Crystal  Space group  System  Theory  Result  observed
hexagonal close-packed Mg  -  under 2 GPa  PBEsol  lowest optical phonon at the zone centre (negative if imaginary) 134.2 cm⁻¹; mean linear thermal expansion coefficient at 300 K 18.49 10⁻⁶/K; thermal expansion coefficient across the c axis at 300 K 16.94 10⁻⁶/K; mean Grüneisen parameter at 300 K 1.394; heat capacity at constant pressure at 300 K 24.07 J/(mol K); entropy at 298.15 K 29.86 J/(mol K)  Mg (P63/mmc) at ambient pressure: linear thermal expansion coefficient = 25.4 10⁻⁶/K (293 K, selected literature value), linear thermal expansion coefficient = 27.1 10⁻⁶/K (in the basal plane, 293 K), Grüneisen parameter = 1.42, standard entropy = 32.7 J/(mol K) (298.15 K, evaluated compilation); Mg (hexagonal, P63/mmc) at ambient pressure: heat capacity = 24.8 J/(mol K) (298 K)
RhTe2  Pa-3  -  PET-OMAD-S (machine-learned potential)  lowest optical phonon at the zone centre (negative if imaginary) 59.63 cm⁻¹; mean linear thermal expansion coefficient at 300 K 9.062 10⁻⁶/K; mean Grüneisen parameter at 300 K 1.631; heat capacity at constant pressure at 300 K 72.99 J/(mol K); entropy at 298.15 K 114.72 J/(mol K)  -
MoRuSi  F-43m  -  PBEsol  lowest optical phonon at the zone centre (negative if imaginary) 230.9 cm⁻¹; mean linear thermal expansion coefficient at 300 K 5.088 10⁻⁶/K; mean Grüneisen parameter at 300 K 1.503; heat capacity at constant pressure at 300 K 67.26 J/(mol K); entropy at 298.15 K 73.29 J/(mol K)  -
half-Heusler NiScSb  -  -  PET-OMAD-S (machine-learned potential)  lowest optical phonon at the zone centre (negative if imaginary) 195.0 cm⁻¹; mean linear thermal expansion coefficient at 300 K 10.75 10⁻⁶/K; mean Grüneisen parameter at 300 K 1.636; heat capacity at constant pressure at 300 K 71.07 J/(mol K); entropy at 298.15 K 92.55 J/(mol K)  -
InCuS2  R-3m  -  PBEsol  lowest optical phonon at the zone centre (negative if imaginary) 72.17 cm⁻¹; mean linear thermal expansion coefficient at 300 K 2.900 10⁻⁶/K; thermal expansion coefficient across the c axis at 300 K 3.776 10⁻⁶/K; thermal expansion coefficient along the c axis at 300 K 1.148 10⁻⁶/K; mean Grüneisen parameter at 300 K 0.288; heat capacity at constant pressure at 300 K 91.12 J/(mol K)  -
GaAuLi2  F-43m  -  PET-OMAD-S (machine-learned potential)  lowest optical phonon at the zone centre (negative if imaginary) 133.7 cm⁻¹; mean linear thermal expansion coefficient at 300 K 21.74 10⁻⁶/K; mean Grüneisen parameter at 300 K 1.721; heat capacity at constant pressure at 300 K 91.88 J/(mol K); entropy at 298.15 K 123.24 J/(mol K)  -
NaAg2  Fd-3m  -  PBEsol  lowest optical phonon at the zone centre (negative if imaginary) 64.58 cm⁻¹; mean linear thermal expansion coefficient at 300 K 19.42 10⁻⁶/K; mean Grüneisen parameter at 300 K 1.689; heat capacity at constant pressure at 300 K 75.36 J/(mol K); entropy at 298.15 K 125.19 J/(mol K)  -
CoB  Pnma  -  PBEsol  lowest optical phonon at the zone centre (negative if imaginary) 208.2 cm⁻¹; mean linear thermal expansion coefficient at 300 K 6.944 10⁻⁶/K; mean Grüneisen parameter at 300 K 1.742; heat capacity at constant pressure at 300 K 36.20 J/(mol K); entropy at 298.15 K 29.62 J/(mol K)  heat capacity = 34.6 J/(mol K) (B27, 298 K), standard entropy = 30.5 J/(mol K) (B27, 298 K)
In3As2Sb  I-4m2  -  PBEsol  lowest optical phonon at the zone centre (negative if imaginary) 39.02 cm⁻¹; mean linear thermal expansion coefficient at 300 K 5.218 10⁻⁶/K; mean Grüneisen parameter at 300 K 0.603; heat capacity at constant pressure at 300 K 144.06 J/(mol K); entropy at 298.15 K 246.66 J/(mol K)  -
Al2GaInP4  P-42m  -  PET-OMAD-S (machine-learned potential)  lowest optical phonon at the zone centre (negative if imaginary) 67.87 cm⁻¹; mean linear thermal expansion coefficient at 300 K 3.467 10⁻⁶/K; mean Grüneisen parameter at 300 K 0.481; heat capacity at constant pressure at 300 K 172.80 J/(mol K); entropy at 298.15 K 208.32 J/(mol K)  -
3R-InCuO2  -  -  PBE  lowest optical phonon at the zone centre (negative if imaginary) 122.0 cm⁻¹; mean linear thermal expansion coefficient at 300 K 5.444 10⁻⁶/K; thermal expansion coefficient across the c axis at 300 K 6.206 10⁻⁶/K; thermal expansion coefficient along the c axis at 300 K 3.919 10⁻⁶/K; mean Grüneisen parameter at 300 K 0.777; heat capacity at constant pressure at 300 K 82.28 J/(mol K)  -
In3P2N  I-4m2  -  PBEsol  lowest optical phonon at the zone centre (negative if imaginary) 55.76 cm⁻¹; mean linear thermal expansion coefficient at 300 K 4.727 10⁻⁶/K; mean Grüneisen parameter at 300 K 0.686; heat capacity at constant pressure at 300 K 132.24 J/(mol K); entropy at 298.15 K 179.88 J/(mol K)  -
γ-CuTi-type AgTi  -  -  PBEsol  lowest optical phonon at the zone centre (negative if imaginary) 97.55 cm⁻¹; mean linear thermal expansion coefficient at 300 K 11.30 10⁻⁶/K; mean Grüneisen parameter at 300 K 1.742; heat capacity at constant pressure at 300 K 48.44 J/(mol K); entropy at 298.15 K 67.82 J/(mol K)  -
Cd2CaSb2  P-3m1  -  PBEsol  lowest optical phonon at the zone centre (negative if imaginary) 43.75 cm⁻¹; mean linear thermal expansion coefficient at 300 K 15.78 10⁻⁶/K; thermal expansion coefficient across the c axis at 300 K 13.05 10⁻⁶/K; thermal expansion coefficient along the c axis at 300 K 21.24 10⁻⁶/K; mean Grüneisen parameter at 300 K 1.464; heat capacity at constant pressure at 300 K 124.20 J/(mol K)  -
AlB2-type MoB2  -  under 15 GPa  PBEsol  lowest optical phonon at the zone centre (negative if imaginary) 328.6 cm⁻¹; mean linear thermal expansion coefficient at 300 K 7.779 10⁻⁶/K; mean Grüneisen parameter at 300 K 2.678; heat capacity at constant pressure at 300 K 50.16 J/(mol K); entropy at 298.15 K 49.65 J/(mol K)  MoB2 (AlB2 type, P6/mmm) at ambient pressure: linear thermal expansion coefficient = 7.7 10⁻⁶/K
AlB2-type YB2  P6/mmm  -  PBEsol  lowest optical phonon at the zone centre (negative if imaginary) 356.8 cm⁻¹; mean linear thermal expansion coefficient at 300 K 5.924 10⁻⁶/K; thermal expansion coefficient across the c axis at 300 K 5.182 10⁻⁶/K; thermal expansion coefficient along the c axis at 300 K 7.408 10⁻⁶/K; mean Grüneisen parameter at 300 K 1.207; heat capacity at constant pressure at 300 K 54.78 J/(mol K)  linear thermal expansion coefficient = 9.4 10⁻⁶/K (in the basal plane, 300 to 900 K), linear thermal expansion coefficient = 8.5 10⁻⁶/K (along c, 300 to 900 K)